L12 Pt3Sn, under 2 GPa; r2SCAN; volume per atom: 16.2 Å³/atom [expt.: Pt3Sn (Pm-3m) at ambient pressure: volume = 16.00 Å³/atom (diffraction)]